- RbGaSbH (P3m1), (11$\bar{2}$0) facet, 10.9 Å thick film: HSE surface ionization potential 4.3 eV
- Rb$_2$Nb$_6$VCl$_{18}$ (rubidium niobium vanadium chloride) (R$\bar{3}$), (11$\bar{2}$0) facet, terminated by half a plane of Cl over 2 Cl, Cl, Nb, half a plane of Cl and NbCl, from the bulk band edges: HSE surface ionization potential 5.6 eV
- permingeatite (Cu$_3$SbSe$_4$): r²SCAN reflectance at 450 nm 34 %, reflectance at 550 nm 31 %, reflectance at 633 nm 31 %, reflectance at 650 nm 31 %
- C4F6 (R-3m), at 1.5 GPa: rVV10 computed E$_g$ 5.7 eV
- Mg$_4$SeTe$_3$ (R3m), same cell size and shape as Mg$_4$STe$_3$: GGA-PBEsol lowest ω$_{opt}$(Γ) (< 0 if imaginary) 25.97 1/cm, relative permittivity ε$_r$ (electronic contribution, averaged over directions) 5.478, zero-frequency electronic refractive index (directional average) 2.341, Δn (n$_e$ − n$_o$) 0.001
- Ba$_2$VO(PO$_4$)$_2$ (C2/c), at 300 kelvin: r2SCAN+U cubic force at classical thermal amplitudes (% of harmonic) 14, four-phonon percentage of the total scattering rate of heat-carrying phonons 20, percentage contribution of tunneling to thermal conductivity 28
- α-Al$_2$O$_3$: revPBE bulk modulus B$_0$ 221 GPa; vs expt.: bulk modulus = 254 GPa
- Mg-Zn-Ga compound MgZnGa$_5$ (P4/mmm): r²SCAN lightness in the CIE L*a*b* color space 93, a* (CIELAB colour) 0.00, CIELAB b* (+ yellow, − blue) -2, C* 2
- As$_2$Se$_3$ (P$\bar{3}$m1): HSE computed E$_g$ 0.9 eV; vs expt.: As2Se3 (amorphous): optical gap = 1.76 eV (300 K, liquid quenched)
- SbAs$_3$Te$_6$ (P2$_1$/m), +3.6% biaxial strain parallel to (001), zero out-of-plane strain: TM conduction-band effective mass 0.18 m0
- Ba$_3$Pb$_2$(BO$_3$)$_3$Cl (C222$_1$): r²SCAN (remark: signs depend on the cell's orientation) NLO coefficient d14 0.95 pm/V
- La4Rh2Sn (Cc): r²SCAN V$_{zz}$(Sn) -9.62 ×10²¹ V/m², EFG asymmetry parameter η at the Sn site 0.65
- EuNi$_2$Ge$_2$ (europium nickel germanide) (I4/mmm): r²SCAN 400–700 nm absorption cross section per volume of a sphere in water in the small-particle limit 22 μm²/μm³, 700–1350 nm absorption cross section per volume of a sphere in water in the small-particle limit 8.9 μm²/μm³
- FeAlTeO6 (P-31c): r2SCAN+U bulk modulus B$_0$ 192 GPa
- SnTa3S6 (P63/mcm): HSE06 with spin–orbit coupling intrinsic carrier density at 300 K 2.9e+21 per cm³, intrinsic carrier density at 600 K 2.9e+21 per cm³, intrinsic carrier density at 900 K 2.9e+21 per cm³
- LaVO$_4$ (lanthanum vanadium oxide) (P4/nbm): r²SCAN hole polaron coupling constant α 4.6, Fröhlich α for electrons 2.8
- Rb$_2$WS$_4$ (rubidium tungsten sulfide) (Pnma): r2SCAN+rVV10 Rb-projected mean phonon frequency 70 1/cm, W-projected mean phonon frequency 160 1/cm, S-projected mean phonon frequency 230 1/cm
- orthorhombic BaSi2 (Pnma), As on Si's site, site 4c at 0.2 0.25 0.47, in the growth that favours it most: r2SCAN with HSE06 band edges defect formation energy with E$_F$ halfway between the VBM and CBM 0.74 eV
- scolecite (CaAl$_2$Si$_3$O$_{10}$·3H$_2$O): r²SCAN m$_n$* at 16° to the bc-plane normal 0.51 m0, electron mass transverse to that direction 0.52 m0
- Hf-Pt-In compound HfPt$_4$In (P2$_1$/m), neutral Ar in an interstitial position ($\mathrm{Ar_{i}}$), 24 atoms per supercell, pure elements as reference: GGA-PBEsol defect formation enthalpy ΔH$_f$ 5.5 eV
- Na3Ir4Ge4 (I-43m), (100) surface: GGA-PBEsol E$_{surf}$ 1.2 J/m²
- Sr-Co-Ga compound SrCoGa$_4$ (Pmma): G0W0 from r2SCAN τ$_e$ at 2 eV (G₀W₀) 10.4 fs, electron inelastic mean free path λ at 2 eV in the G0W0 approximation 5.2 nm, electron inelastic mean free path λ at 5 eV in the G0W0 approximation 1.28 nm, G0W0 hole lifetime at 2 eV 4.1 fs, hole λ$_{inel}$ (2 eV, G₀W₀) 0.8 nm
- EuMoO$_4$F (P2$_1$/c): r2SCAN and HSE06 ν of the strongest IR band 714 1/cm, band strength A of the most intense IR absorption 1491 km/mol, sum of IR intensities 5745 km/mol, maximum polar LO phonon wavenumber 990 1/cm
- Ni2PdIrSi2 (P4mm): SevenNet-l3i5 (machine-learned potential) elastic tensor component C$_{44}$ 47.70 GPa, Poisson's ratio (Hill) 0.394, v$_L$ (polycrystal) 5.639 km s⁻¹, aggregate shear-wave velocity V$_S$ 2.362 km s⁻¹, Debye temperature from elastic constants 340.9 K
- Ni-Ir compound Ni$_2$Ir (C2/m): r2SCAN with spin–orbit coupling magnetocrystalline anisotropy constant 24.1 MJ/m³, MCA energy 1.8 meV per magnetic atom, μ₀H_a 82 T, magnetic hardness parameter 7.47, upper bound on (BH)_max 108 kJ/m³, magnetic polarization J (spin only) 0.74 T
- Ti$_5$Rh$_6$Ge (titanium rhodium germanide) (P2/m): r²SCAN second-order elastic constant C$_{44}$ 73.3 GPa, second-order elastic constant C$_{55}$ 74.9 GPa, second-order elastic constant C$_{66}$ 74.9 GPa, second-order elastic constant C$_{15}$ 0.1 GPa, second-order elastic constant C$_{25}$ 8.9 GPa, second-order elastic constant C$_{35}$ -6.4 GPa
- Y-Co-Ga compound Y$_4$CoGa (C2/c): r²SCAN total magnetic moment per atom 0.0 Bohr magnetons per atom
- TiSn2Pt2Se10 (P3m1), neutral Sn vacancy (site 1 of 2), 45-atom cell, from the pure elements: rVV10 defect formation enthalpy ΔH$_f$ 2.2 eV
- eta-AuSn4 (Ccce), +0.8% biaxial strain in the (001) plane: HSE03+SOC computed E$_g$ 0.0 eV
- V4Ni2P3 (Amm2): r²SCAN second-order elastic constant C$_{11}$ 271 GPa, second-order elastic constant C$_{12}$ 133 GPa, second-order elastic constant C$_{13}$ 130 GPa, second-order elastic constant C$_{22}$ 321 GPa, second-order elastic constant C$_{23}$ 139 GPa, second-order elastic constant C$_{33}$ 356 GPa
- Nd-Zn-Sn compound Nd$_2$Zn$_5$Sn (Cmcm): r²SCAN second-order elastic constant C$_{44}$ 35.7 GPa, second-order elastic constant C$_{55}$ 60.7 GPa, second-order elastic constant C$_{66}$ 46.2 GPa
- CuCo(PO$_4$)$_2$ (P2$_1$/m), (001) facet, terminated by O over P: r²SCAN (remark: The electron affinity lies outside the usual range, so it may be wrong) E$_{surf}$ 0.8 J/m²